DFT results

[r²SCAN+rVV10] Ia-3d Y3Al5O12(110) on Pnma LaYO3(100): shortest distance across = 1.75 Å
[HSE06 + spin-orbit coupling] Hf7TiO16 in P1, electrons (remark: The electrons are so heavy that they may hop rather than move in bands, which the calculation assumes): Seebeck coefficient at 900 K (doping 1e+18 per cm³) = -829 μV/K, Seebeck coefficient at 900 K (doping 1e+19 per cm³) = -630 μV/K, Seebeck coefficient at 900 K (doping 1e+20 per cm³) = -431 μV/K, Seebeck coefficient at 900 K (doping 1e+21 per cm³) = -229 μV/K
[DFT (r2SCAN)] Fe₂VSi in No. 225: bulk modulus = 209 GPa
[DFT (r2SCAN)] YbFe₂Ge₂ in No. 139: shear modulus = 45.1 GPa, Young's modulus = 116 GPa, Poisson ratio = 0.29, density = 8.62 g/cm³, hydrostatic bulk modulus = 90.7 GPa, universal anisotropy index = 0.78 [experiment: bulk modulus 161 GPa (powder, 295 K, synchrotron XRD in a diamond anvil cell to 53 GPa)]
[DFT (r2SCAN)] Li₃Pt₂Ge₂ in No. 166: mean Bader basin volume (Li) = 3.5 Å³, mean Bader basin volume (Pt) = 27.6 Å³, mean Bader basin volume (Ge) = 19.4 Å³
[DFT (r2SCAN)] Mg₄ZnS₅ in No. 166: static dielectric constant = 21.7
[r²SCAN+rVV10 shifted to the HSE06 gap] C₁₀H₈CdN₆S₂ in No. 64: onset of direct absorption at 1 per μm = 3.35 eV, theoretical onset above band gap = 0.20 eV, onset of direct absorption at 10 per μm = 5.49 eV, direct absorption at 589 nm = 0.00 per μm, efficiency of an ideal solar cell 0.5 μm thick by direct absorption = 1.6 %
[r²SCAN + spin-orbit coupling] CrHfF₆ in No. 139: orbital moments (spins along c, Cr) = -0.043 μB
[r²SCAN + spin-orbit coupling] K3Sn(HF2)F6 in C2/c: valence spin splitting = 0.00 meV, valence spin splitting coefficient α = 0.00 eV Å, conduction spin splitting = 0.00 meV, conduction spin splitting coefficient α = 0.00 eV Å
[r²SCAN+U] TlHg2UBr6 in Fm-3m: mean electron effective mass = 16.00 electron masses
[BEEF-vdW] Ti3N4 in R-3m: lowest optical phonon at the zone centre (negative if imaginary) = -141.3 cm⁻¹
[r²SCAN+rVV10] U₂H₂Br₃Cl in No. 156: hole mass (in the ab plane) = 7.7 m_e